First-principles data

RbClO3 (R3m) | r²SCAN | average volume per atom 17 Å³/atom [experimental value: volume = 17.51 Å³/atom (diffraction)]
BaPbNi2O6 (P312, no. 149) | r²SCAN | average volume per atom 15 Å³/atom
cubic rubidium selenide, +1.5% (001) biaxial strain | GGA-PBEsol | average volume per atom 43 Å³/atom [experimental value: unstrained Rb2Se (Fm-3m): volume = 42.97 Å³/atom (diffraction)]
TiWVC (P6_3mc, no. 186) | LDA | average volume per atom 13 Å³/atom
Na3Tl5Sb (P6_3/mcm, no. 193) | r²SCAN | average volume per atom 28 Å³/atom
Hg4AlBr4 (P-1, no. 2) | r2SCAN+D4 | average volume per atom 31 Å³/atom
hcp yttrium | MACE-MPA-0 (machine-learned potential) | average volume per atom 32 Å³/atom [experimental value: volume = 33.79 Å³/atom (diffraction)]
LiV2Cl5 (C222_1, no. 20) | r2SCAN+U | average volume per atom 21 Å³/atom
AIS (Pna2_1, no. 33) | HSE06 | average volume per atom 25 Å³/atom [experimental value: volume = 24.22 Å³/atom (diffraction)]
GdRh2H3 (R-3m) | r²SCAN | average volume per atom 11 Å³/atom
AlB2-type ZrB2 (P6/mmm), -1.6% biaxial strain in the (11-20) plane | r²SCAN | average volume per atom 10 Å³/atom [experimental value: unstrained ZrB2 (P6/mmm): volume = 10.18 Å³/atom (diffraction)]
NaMn2F6 (P-31c, no. 163) | GGA-PBE | average volume per atom 13 Å³/atom
KBaAlF6 (F-43m) | r²SCAN | average volume per atom 14 Å³/atom
fcc aluminum, +1% (110) biaxial strain | r²SCAN (remark: doubtful: the k-mesh, or the interpolation on it, may be too coarse) | average volume per atom 16 Å³/atom [experimental value: unstrained Al (Fm-3m): volume = 16.60 Å³/atom (diffraction)]
MgIn2Te3 (Immm, no. 71) | r2SCAN+rVV10 | average volume per atom 29 Å³/atom
Li2BaSiS4 (I-42m, no. 121) | r²SCAN | average volume per atom 22 Å³/atom